Computed values

VHfB4 (space group P6/mmm) by r2SCAN meta-GGA => g(E_F) 0.30 per eV per atom
Mg2P2Se6 (space group R-3) by r²SCAN+rVV10 => bulk modulus 28 GPa
Sc4C (space group P-3m1) by r2SCAN meta-GGA => formation energy per atom -0.3 eV/atom
NiHfC (space group P-62m) by r2SCAN meta-GGA => λ at the reflectance dip 460 nm, dip reflectivity R_dip 40 %
AlHf2Ge3 (space group Amm2) by r2SCAN meta-GGA => shear modulus G 84 GPa, Young's modulus (Y) 203 GPa
CuZrGeAs (space group P4/nmm), (112) slab, As termination above Zr by r2SCAN meta-GGA => directionally averaged tensile surface stress 2.2 N/m
SnCa3Sr3GeS8 (space group R3m), wavelength: 580, thickness: 500, diameter: 5, bias: 0, gap: HSE06, bands: semilocal by AMSET (on r²SCAN's bands) => electron drift mobility in the photodiode 45.4 cm²/(V s), hole mobility in the photodiode 110.3 cm²/(V s)
Pt substituting for Ti at the TiGe2(010)/Ge(001) interface, sheet concentration of 1.24×10¹⁴ atoms/cm² by HSE06 hybrid DFT (remark: another sort of site lies lower; an idealized interface; the same calculation in r2SCAN failed its lab check) => electron SBH 0.62 eV, SBH for holes 0.13 eV
Y2Si3O3N4 (space group P-421m) by an estimate of Ce³⁺'s light (r²SCAN+U ΔSCF and a learned potential's force constants, scaled to measurement) => estimated Ce³⁺ 5d→4f emission energy 2.60 eV
GaInMn2 (space group P4/mmm) by GGA-PBEsol => lowest zone-centre optic mode frequency (negative when imaginary) 105.2 cm-1
CsGeSe3 (space group P-1), fixed CsSnSe3 cell by r2SCAN meta-GGA => static relative permittivity 9
NaTlCa2I6 (space group R3) by r²SCAN+rVV10 => distance to the convex hull 46 meV atom⁻¹, E_coh 3.17 eV/atom, ρ_calc 4.36 g/cm³, formation energy with SOC -1.474 eV/atom
Rh5NiLi2B2 (space group P4/mbm) by r2SCAN meta-GGA => shear modulus G 72 GPa, Young's modulus (Y) 191 GPa
MnH6S4O16 (space group P21/c) by HSE06 hybrid DFT => optical permittivity ε_opt 2.35, index of refraction 1.53, optical anisotropy Δn 0.072, reflectivity below the band gap 0.044, α_el 21.6 Å³ per formula unit
In4Pt3Sr2 (space group P-62m) by r2SCAN meta-GGA => g(E_F) 0.42 per eV per atom
B3P2N (space group P3m1) by MGGAC => hole effective mass (harmonic mean over directions) 0.394 m_0
AuLaSr2 (space group P4mm) by r2SCAN meta-GGA => formation energy per atom -0.4 eV/atom
amorphous Zr78Al22 by r2SCAN meta-GGA (remark: a learned potential made the glass) => volumetric mass density 5.899 g/cm³, average coordination number 12.23, mean bond distance 3.133 Å, E_form -0.114 eV/atom
HgBiTlCl6 (space group P-31c) by r²SCAN+rVV10 => mean net atomic charge of Tl from Bader analysis 0.79 e, mean net atomic charge of Bi from Bader analysis 1.76 e, mean net atomic charge of Hg from Bader analysis 0.97 e, mean net atomic charge of Cl from Bader analysis -0.59 e
C28H29NO5 (space group P1) by r²SCAN+rVV10 => mean net atomic charge of C from Bader analysis 0.20 e, mean net atomic charge of H from Bader analysis 0.05 e, mean net atomic charge of O from Bader analysis -1.17 e, mean net atomic charge of N from Bader analysis -1.25 e
ZnAlAsS (space group R3m) by r2SCAN meta-GGA => m_e* (∥ ab) 0.22 m_0, electron effective mass along [001] 0.20 m_0
glaserite-type Mo2NaCs3O8 by r2SCAN meta-GGA => B/G 2.17, longitudinal wave speed c_L 3.18 km/s, transverse sound velocity 1.70 km/s, Debye velocity 1.90 km/s, Debye temperature 207 K, glass limit of κ_lat 0.49 W m-1 K-1
AlAg3Mg4 (space group P4/mmm) by r2SCAN meta-GGA => L* 93, CIE 1976 a* coordinate -1, CIE 1976 b* coordinate 2, metric chroma C*_ab 2
LiBH4 (space group Pnma) by r²SCANh => magnetic moment 0.0 μB per atom
Al2Ga2In3P7 (space group R3m) by GFN1-xTB (tight binding) => volume per atom 24 A^3/atom
Cr2CoNi3 (space group P2/c) by r2SCAN meta-GGA => chromium 3d density of states at the Fermi energy per eV per chromium atom 0.92, cobalt 3d density of states at the Fermi energy per eV per cobalt atom 1.04, nickel 3d density of states at the Fermi energy per eV per nickel atom 0.83
Sn2OF5 (space group C2/m) by r2SCAN meta-GGA => dE_g/dT due to thermal expansion at 300 K 0.09 meV/K, band gap shift due to zero-point lattice expansion 14 meV, ΔE_g(300 K) from thermal expansion (incl. zero-point) 36 meV
ZnIn2Te4 (space group P-42m) by r²SCAN shifted to the HSE06 gap+SOC => static refractive index n(0) 2.95, optical permittivity ε_opt 8.72, n at 589 nm 3.44, long-wavelength birefringence 0.061, birefringence (λ = 589 nm) 0.172, direct absorption onset at α = 1 μm⁻¹ 1.41 eV
GaLa3OS5 (space group Pnma) by HSE06 hybrid DFT => theoretical band gap 2.0 eV [measured: band gap 2.3 eV (diffuse reflectance)]
Co2Pt2GeSi (space group P4mm) by r2SCAN meta-GGA => 11 component of the elastic stiffness tensor in Voigt notation 278 GPa, 12 component of the elastic stiffness tensor in Voigt notation 160 GPa, 13 component of the elastic stiffness tensor in Voigt notation 170 GPa, 33 component of the elastic stiffness tensor in Voigt notation 314 GPa, 44 component of the elastic stiffness tensor in Voigt notation 36.7 GPa, 66 component of the elastic stiffness tensor in Voigt notation 70.2 GPa
PdFe (space group P4/nmm) by r2SCAN meta-GGA => theoretical band gap 0.0 eV
SnAgSc (space group P-62m) by r2SCAN meta-GGA => mean energy for a set of vacant lattice sites 0.98 eV